When rocksalt YS in #225 is calculated with r²SCAN+D4, the formation energy per atom is -2.3 eV per atom.

When NbLiO3 in #12 is calculated with r2SCAN, the formation energy per atom is -2.7 eV per atom. Experimentally, NbLiO3 (rhombohedral, R3c) has a formation enthalpy of -1342 kJ/mol (powder, 298 K, oxide melt solution calorimetry with thermochemical cycle).

We ran r2SCAN on Ti3CrNi12 in P4/mmm and found that its formation energy per atom is -0.3 eV per atom.

We ran r²SCAN+U+rVV10 on Ni4Al2O7 in P-3m1 and found that its formation energy per atom is -2.0 eV per atom.

When Zn2FeV3O8 in R-3m is calculated with r²SCAN+U, the formation energy per atom is -2.2 eV per atom.

When Mn3ZnCaSi5O15 in #2 is calculated with r²SCAN+U, the formation energy per atom is -2.8 eV per atom.

We ran PET-OMAD-S (machine-learned potential) on CaHfN2 in I41/amd and found that its formation energy per atom is -1.6 eV per atom.

We ran r2SCAN on CuGa3O5 in P63/mmc and found that its formation energy per atom is -1.8 eV per atom.

When CdGe2O5 in C2/c is calculated with HSE06, the formation energy per atom is -1.6 eV per atom.

We ran r²SCAN+rVV10 on PuCsCl6 in #12 and found that its formation energy per atom is -2.0 eV per atom.

We ran r2SCAN on LuB2C2 in #127 and found that its formation energy per atom is -0.5 eV per atom.

When Sr2IrGa in R3m is calculated with SevenNet-l3i5 (machine-learned potential), the formation energy per atom is -0.6 eV per atom.

When CoMn2Y in #2 is calculated with r2SCAN, the formation energy per atom is -0.1 eV per atom.

When Al2Co2LaB in #123 is calculated with PBEsol, the formation energy per atom is -0.5 eV per atom.

When D024 Pd3Ti in #194 is calculated with PBE0, the formation energy per atom is -0.8 eV per atom. Experiment gives it a formation enthalpy of -260 kJ/mol.

When AlNiRuNb in #216 is calculated with HSE06, the formation energy per atom is -0.5 eV per atom.